{"formula": "Mo2NbW", "sg": "Fm-3m, No. 225", "case": "keeping the TaNbMo2 lattice", "xc": "r²SCAN", "remark": "doubtful", "DOS near EF (about ±0.2 eV) [states/eV per atom]": 0.450}
{"formula": "MoNbTa", "sg": "I4mm, No. 107", "xc": "PBE", "DOS near EF (about ±0.2 eV) [states/eV per atom]": 0.938, "Fermi velocity averaged over the Fermi surface [10⁵ m/s]": 4.976, "unscreened plasma energy averaged over polarisation directions [eV]": 6.882, "intraband plasma energy for polarisation parallel to the basal plane [eV]": 7.405, "Drude plasma frequency for light polarized along c [eV]": 5.694, "direction-averaged ρλ [10⁻¹⁶ Ω m²]": 6.749}
{"formula": "delta′-LiAl3", "sg": "Pm-3m", "xc": "WC", "DOS near EF (about ±0.2 eV) [states/eV per atom]": 0.313, "Fermi velocity averaged over the Fermi surface [10⁵ m/s]": 11.97}
{"formula": "WC-type niobium mononitride", "sg": "P-6m2, No. 187", "xc": "PBEsol", "DOS near EF (about ±0.2 eV) [states/eV per atom]": 0.118, "unscreened plasma energy averaged over polarisation directions [eV]": 1.653, "intraband plasma energy for polarisation parallel to the basal plane [eV]": 1.764, "direction-averaged ρλ [10⁻¹⁶ Ω m²]": 57.04, "ρλ perpendicular to the c-axis [10⁻¹⁶ Ω m²]": 51.01, "ρ0λ along c [10⁻¹⁶ Ω m²]": 74.72, "lab value": "NbN (Fm-3m): plasma energy = 7.17 eV (film, 295 K, Drude-Lorentz fit to published optical spectra)"}
{"formula": "PtRu2W", "sg": "Fm-3m, No. 225", "xc": "PBEsol", "DOS near EF (about ±0.2 eV) [states/eV per atom]": 1.030, "Fermi velocity averaged over the Fermi surface [10⁵ m/s]": 3.858}
{"formula": "B2 CoAl", "sg": "Pm-3m", "xc": "r²SCAN", "DOS near EF (about ±0.2 eV) [states/eV per atom]": 0.346, "Fermi velocity averaged over the Fermi surface [10⁵ m/s]": 2.979}
{"formula": "AlB2-type yttrium diboride", "sg": "P6/mmm, No. 191", "xc": "PBEsol", "DOS near EF (about ±0.2 eV) [states/eV per atom]": 0.332, "Fermi velocity averaged over the Fermi surface [10⁵ m/s]": 5.992, "unscreened plasma energy averaged over polarisation directions [eV]": 5.289, "intraband plasma energy for polarisation parallel to the basal plane [eV]": 5.519, "Drude plasma frequency for light polarized along c [eV]": 4.798, "direction-averaged ρλ [10⁻¹⁶ Ω m²]": 11.15}
{"formula": "ZnNaGe", "sg": "P4/nmm, No. 129", "case": "keeping the NaAlGe lattice", "xc": "PBE", "DOS near EF (about ±0.2 eV) [states/eV per atom]": 0.400}
{"formula": "NiPtSe2", "case": "sheet, bilayer, one layer rotated by 180°, Se directly above Se", "xc": "rSCAN", "DOS near EF (about ±0.2 eV) [states/eV per atom]": 0.485}
{"formula": "nickeline (NiAs)", "sg": "P63/mmc", "case": "at 8 GPa", "xc": "r²SCAN", "DOS near EF (about ±0.2 eV) [states/eV per atom]": 0.436, "Fermi velocity averaged over the Fermi surface [10⁵ m/s]": 6.817}
{"formula": "ZrWN", "sg": "P3m1", "case": "on the lattice of ZrWC", "xc": "LDA (VWN)", "DOS near EF (about ±0.2 eV) [states/eV per atom]": 0.386, "Fermi velocity averaged over the Fermi surface [10⁵ m/s]": 5.817}
{"formula": "diamond-cubic germanium", "xc": "LDA (VWN)", "DOS near EF (about ±0.2 eV) [states/eV per atom]": 0.025}
{"formula": "TaNbN2", "sg": "Pmm2", "xc": "PBE+rVV10L", "DOS near EF (about ±0.2 eV) [states/eV per atom]": 0.057}
{"formula": "NaFeAs", "sg": "P4/nmm", "xc": "LDA (VWN)", "DOS near EF (about ±0.2 eV) [states/eV per atom]": 0.531}
{"formula": "Nb2TaTi", "sg": "Fm-3m, No. 225", "xc": "PBEsol", "DOS near EF (about ±0.2 eV) [states/eV per atom]": 1.805, "Fermi velocity averaged over the Fermi surface [10⁵ m/s]": 4.164, "unscreened plasma energy averaged over polarisation directions [eV]": 7.927, "direction-averaged ρλ [10⁻¹⁶ Ω m²]": 3.958}
{"formula": "Heusler SnPd2Sc", "xc": "LDA (VWN)", "DOS near EF (about ±0.2 eV) [states/eV per atom]": 0.496, "Fermi velocity averaged over the Fermi surface [10⁵ m/s]": 4.914}
{"formula": "L10 AuPd", "sg": "P4/mmm, No. 123", "xc": "r²SCAN", "remark": "doubtful", "DOS near EF (about ±0.2 eV) [states/eV per atom]": 0.558}
{"formula": "Al2SrSi2", "sg": "P-3m1, No. 164", "xc": "LDA", "DOS near EF (about ±0.2 eV) [states/eV per atom]": 0.152}
{"formula": "body-centered cubic elemental rubidium", "xc": "AM05", "DOS near EF (about ±0.2 eV) [states/eV per atom]": 0.893, "Fermi velocity averaged over the Fermi surface [10⁵ m/s]": 7.430, "unscreened plasma energy averaged over polarisation directions [eV]": 3.732, "direction-averaged ρλ [10⁻¹⁶ Ω m²]": 25.79, "lab value": "plasma energy = 3.65 eV (from optical plasma edge, core polarisation neglected)"}
{"formula": "AuTe2I", "sg": "Pmma", "case": "-2% biaxial strain in the (001) plane", "xc": "PBEsol", "remark": "doubtful", "DOS near EF (about ±0.2 eV) [states/eV per atom]": 0.121}
{"formula": "Sn2NiCo2S2", "sg": "C2/m, No. 12", "xc": "LDA", "DOS near EF (about ±0.2 eV) [states/eV per atom]": 0.853, "highest spin magnetic moment among all atomic sites [μB]": 0.002}
{"formula": "zinc-blende copper(II) oxide", "xc": "r²SCAN", "DOS near EF (about ±0.2 eV) [states/eV per atom]": 1.132, "Fermi velocity averaged over the Fermi surface [10⁵ m/s]": 2.868, "energy per atom referenced to the P42/mmc structure [meV per atom]": 181.0}
{"formula": "NbTe2 (niobium(IV) telluride)", "case": "sheet", "xc": "r²SCAN", "DOS near EF (about ±0.2 eV) [states/eV per atom]": 0.716}
{"formula": "Re2W3", "sg": "R-3m, No. 166", "xc": "optB88-vdW", "DOS near EF (about ±0.2 eV) [states/eV per atom]": 0.720}